DFT results

Calculations on a (10-10) slab of Co<sub>2</sub>Pd (P-62m) (11.7 Å film) with HSEsol yield a computed band gap of 0.00 eV.

Calculations on perovskite SrGeO<sub>3</sub> with hybrid DFT (HSE06) yield a computed min. direct gap of 2.73 eV. Experiment gives it a smallest direct gap of 3.5 eV (cubic perovskite).

Calculations on NaBaPuCl<sub>6</sub> (P-31c) with r2SCAN+rVV10 yield a density of states effective mass for electrons of 23 m0, a 300 K effective density of conduction-band states N<sub>C</sub> of 2.8e+21 cm⁻³, an energy distance to the next-lowest conduction band with the same spin orientation of 0.00 eV, an energy of the opposite-spin conduction band minimum above the CBM of 1.62 eV, a m*<sub>DOS</sub>,h of 26 m0 and an effective DOS N<sub>v</sub> (T = 300 K) of 3.3e+21 cm⁻³.

Calculations on CaTi2S5 (C2) with DFT (r2SCAN) yield a mass density of 2.845 g/cm^3, a mean nearest-neighbour (NN) spacing of 2.354 Å, a lattice parameter a of 20.16 Å, a b-axis lattice constant of 4.809 Å, a c-axis lattice parameter of 10.90 Å and a ∠(a, c) of the conventional cell of 101.0 deg.

With r2SCAN+U, we obtain for Sr<sub>6</sub>YCr(BO<sub>3</sub>)<sub>6</sub> (R-3) a fully spin-polarised energy range at the top of the valence band of 0.48 eV and an opposite-spin conduction band edge above the CBM of 0.69 eV.

With DFT (r2SCAN), we obtain for CoPt<sub>3</sub> (Pmmm) a V<sub>zz</sub> at the Co nucleus of -5.72 ×10²¹ V/m², an abs(C<sub>Q</sub>) for Co of 58.1 MHz and a position of the highest-frequency peak in the cobalt NQR spectrum of 12.4 MHz.

Calculations on Mn<sub>2</sub>Al (I4/mmm) with PBEsol+DMFT at 600 K with a fixed double counting, paramagnetic yield a band gap of the paramagnetic state from DMFT of 0.0 eV, a largest single-axis instantaneous local moment from dynamical mean-field theory of 3.08 μB and a largest long-lived local moment along one axis in paramagnetic DMFT of 2.65 μB.

With DFT (r2SCAN), we obtain for CmMnSbO (P4/nmm) an ab-plane hole mass of 0.32 m0 and a hole eff. mass (c direction) of 14 m0.

Calculations on Ni<sub>5</sub>Pd<sub>2</sub>Zn (I4/mmm) with MACE-MPA-0 (machine-learned potential) yield a bulk modulus K of 174 GPa.

With DFT (r2SCAN), we obtain for YScPdGa (Amm2) an interband ε<sub>2</sub> at 0.5 eV of 39, an interband ε<sub>2</sub> at 0.75 eV of 47, an interband ε<sub>2</sub> at 1 eV of 44, an interband ε<sub>2</sub> at 1.25 eV of 28, an interband ε<sub>2</sub> at 1.5 eV of 19 and an interband ε<sub>2</sub> at 2 eV of 18.

With DFT (r2SCAN), we obtain for NaNiH<sub>3</sub> (Pm-3m) (at 600 K) a cubic anharmonic force as a percentage of the harmonic force at classical thermal displacements of 29, a Γ<sub>4ph</sub> as a percentage of Γ<sub>total</sub> for heat-carrying phonons of 22 and a percentage contribution of tunneling to thermal conductivity of 2.

With DFT (r2SCAN), we obtain for K<sub>3</sub>CdF<sub>7</sub> (Cm) an energy above the convex hull of 68 meV per atom, a cohesive energy per atom of 3.17 eV atom⁻¹ and a mass density of 2.98 g/cm^3.

Calculations on Sr6CrRu2O12 (C2/m) with r2SCAN+U yield a Cr 3d electron count per atom (filled states) of 4.1, a mean energy of the filled chromium 3d states measured from the Fermi level of -3.32 eV, a Ru 4d electron count per atom (filled states) of 5.8, a mean energy of the filled ruthenium 4d states measured from the Fermi level of -4.73 eV, an O 2p electron count per atom (filled states) of 5.1 and a mean energy of the filled oxygen 2p states measured from the Fermi level of -3.76 eV.

Calculations on AlTa<sub>2</sub>Te<sub>4</sub> (P2<sub>1</sub>/c) with hybrid DFT (HSE06) yield a computed band gap of 0.00 eV.

Calculations on Sc<sub>3</sub>Co<sub>2</sub>Cu (P4/mmm) with r2SCAN+SOC yield a cobalt orbital moment m<sub>orb</sub> for S ∥ c of 0.042 μB, a copper orbital moment m<sub>orb</sub> for S ∥ c of 0.001 μB, a cobalt orbital moment m<sub>orb</sub> for S ∥ a of 0.043 μB and a copper orbital moment m<sub>orb</sub> for S ∥ a of 0.004 μB.

With DFT (r2SCAN), we obtain for KH<sub>3</sub>P<sub>2</sub>O<sub>6</sub> (P2<sub>1</sub>/c) a computed band gap of 6.42 eV.

Calculations on free carriers (electrons) in Ba<sub>2</sub>ZnAs<sub>2</sub> (Ibam) with HSE06+SOC yield a 900 K Seebeck coefficient when doped to 1e+18 carriers per cubic centimeter of -605 uV/K, a 900 K Seebeck coefficient when doped to 1e+19 carriers per cubic centimeter of -447 uV/K, a 900 K Seebeck coefficient when doped to 1e+20 carriers per cubic centimeter of -266 uV/K and a 900 K Seebeck coefficient when doped to 1e+21 carriers per cubic centimeter of -133 uV/K.

Calculations on TiV<sub>6</sub>Mo<sub>5</sub> (Cmmm) with DFT (r2SCAN) yield a V<sub>zz</sub> at the Ti nucleus of -0.47 ×10²¹ V/m², an asymmetry parameter of the electric field gradient at Ti of 0.06, an abs(C<sub>Q</sub>) for Ti of 2.79 MHz and a position of the highest-frequency peak in the titanium NQR spectrum of 0.597 MHz.

Calculations on Zr<sub>9</sub>W<sub>4</sub>B (P6<sub>3</sub>/mmc) with DFT (r2SCAN) yield an interband ε<sub>2</sub> at 3 eV of 18 and an interband ε<sub>2</sub> at 5 eV of 10.

With r2SCAN+rVV10, we obtain for Ba<sub>2</sub>CaPd<sub>3</sub>Sb<sub>4</sub> (P-4m2) a CIELAB lightness of 63, a redness (a*) of 3, a b* coordinate in CIELAB colour space of -3 and a C* (CIELAB color) of 4.

With r2SCAN+rVV10, we obtain for C<sub>4</sub>H<sub>4</sub>O<sub>4</sub>N<sub>2</sub> (P2<sub>1</sub>/c) an electron effective mass m<sub>e</sub>* at 2° from the (001) normal of 2.3 m0, an electron effective mass at 2° from the a axis of 2.5 m0 and an electron mass parallel to the b-axis of 4.2 m0.

With r2SCAN+U+rVV10, we obtain for Tutton salt (NH<sub>4</sub>)<sub>2</sub>Be<sub>2</sub>NiF<sub>8</sub>·6H<sub>2</sub>O a computed min. direct gap of 5.45 eV.

With DFT (r2SCAN), we obtain for wurtsalt ZnZrN<sub>2</sub> a m<sub>n</sub>* parallel to the (001) plane of 0.97 m0 and a m<sub>e</sub>* along c of 12 m0.

Calculations on interstitial O in clinopyroxene MgGeO3 (C2/c) with r2SCAN with HSE06 band edges (remark: further charges may be stable) yield a no-phonon line energy for hole trapping by the defect in charge state -2 of 2.70 eV, a lattice relaxation energy for hole capture by the -2 charge state of 1.06 eV, a ⟨ħω⟩ (h⁺ capture, initial q = -2) of 54 meV, a S (Huang–Rhys, lower bound) for h⁺ capture at q = -2 of 19.6, a classical activation energy for non-radiative capture of a hole by the defect with charge -2 of 0.64 eV and an emission maximum assuming radiative hole capture by a center of charge -2 of 1.64 eV.

Calculations on a manganese-for-niobium substitution in NbW<sub>3</sub>Mo<sub>2</sub>C<sub>3</sub> (P3m1) (1 in 4) with DFT (LDA) yield a D(E) averaged from about 0.4 eV below to about 0.4 eV above E<sub>F</sub> of 0.478 states/eV per atom.

With r2SCAN+SOC, we obtain for free carriers (electrons) in K<sub>2</sub>NaYF<sub>6</sub> (Fm-3m) a 900 K Seebeck coefficient when doped to 1e+18 carriers per cubic centimeter of -562 uV/K, a 900 K Seebeck coefficient when doped to 1e+19 carriers per cubic centimeter of -365 uV/K and a 900 K Seebeck coefficient when doped to 1e+20 carriers per cubic centimeter of -178 uV/K.

With hybrid DFT (HSE06), we obtain for RbBaInP<sub>2</sub> (C2/m) a computed band gap of 1.02 eV.

Calculations on SrCaRu<sub>2</sub>O<sub>8</sub> (P-3m1) with DFT (r2SCAN) yield a Curie–Weiss temperature of -41 K.

Calculations on post-titanite CaGe<sub>2</sub>O<sub>5</sub> with DFT (r2SCAN) yield a stiffness matrix element C<sub>44</sub> of 86.9 GPa, a stiffness matrix element C<sub>55</sub> of 84.7 GPa and a stiffness matrix element C<sub>66</sub> of 94.8 GPa.

With HSE06+SOC, we obtain for free holes in paradamite (Zn<sub>2</sub>(AsO<sub>4</sub>)(OH)) a 300 K Seebeck coefficient when doped to 1e+18 carriers per cubic centimeter of 726 uV/K, a 300 K Seebeck coefficient when doped to 1e+19 carriers per cubic centimeter of 527 uV/K, a 300 K Seebeck coefficient when doped to 1e+20 carriers per cubic centimeter of 330 uV/K and a 300 K Seebeck coefficient when doped to 1e+21 carriers per cubic centimeter of 143 uV/K.

With r2SCAN+D4, we obtain for the (20-1) surface of SbTeSe (C2/m) a surface energy per unit area of 0.19 J/m².

Calculations on MnAu<sub>3</sub>In (P2<sub>1</sub>/m) with DFT (r2SCAN) yield an In 5p electron count per atom (filled states) of 2.7 and a mean energy of the filled indium 5p states measured from the Fermi level of -4.02 eV.